## vacancy-ordered double perovskite cesium hexachlorotitanate, (001) plane strained biaxially by +1.6%, remaining dimensions unchanged
GLLB-SC results
computed band gap: 3.99 eV
experiment: Cs2TiCl6 (Fm-3m): optical gap 2.54 eV (film, optical absorption onset)

## Na2PuF6 in P3
DFT (r2SCAN) results
computed band gap: 1.83 eV

## AuCsS₂ in P4/mbm, tetragonal
hybrid DFT (HSE06) results
computed band gap: 2.10 eV

## rock-salt sodium iodide, pressurized to 2 GPa
DFT (LDA) results
computed band gap: 3.71 eV
experiment: NaI (Fm-3m) at ambient pressure: band gap 5.96 eV (from Wannier series limit, n=1 and 2 lines, optical exciton series)

## PbTiS3 in Pnma
hybrid DFT (HSE06) results
computed band gap: 1.25 eV

## fluorite-type PtSn₂
LAK results
computed band gap: 0.00 eV

## beta-MgPd₃, at the lattice parameters of TiPd₃
LDA+SOC results
computed band gap: 0.00 eV

## CaH₂La₃ in R3̄m, rhombohedral
DFT (r2SCAN) results
computed band gap: 0.00 eV

## sinoite (disilicon dinitride oxide), pressurized to 4 GPa
HSE06@PBE results
computed band gap: 6.81 eV

## BiCaClO₂ in Cmcm, orthorhombic
G0W0 with spin-orbit coupling results
computed band gap: 5.08 eV

## MgO₃Zn₂ in I4̄m2, tetragonal
HSE06@PBE results
computed band gap: 3.24 eV
experiment: MgO3Zn2 (alloy, P63mc): band gap 3.99 eV (film, optical transmission)

## β-gallium oxyhydroxide
hybrid DFT (HSE06) results
computed band gap: 5.21 eV
experiment: GaO(OH) (α, Pnma): optical gap 5.27 eV (direct allowed transition, sol-gel dip-coated film on quartz, UV-VIS absorption)

## BrI₂In₃ in Cmcm, orthorhombic
hybrid DFT (HSE06) results
computed band gap: 1.34 eV

## BaCaZr2O6 in Imm2
DD-r²SCANH with spin-orbit coupling results
computed band gap: 6.20 eV

## Cs₂H₅NaPt in P4/mmm, tetragonal
hybrid DFT (HSE06) results
computed band gap: 2.56 eV

## spinel NiRh₂S₄
DFT (LDA) results
computed band gap: 0.00 eV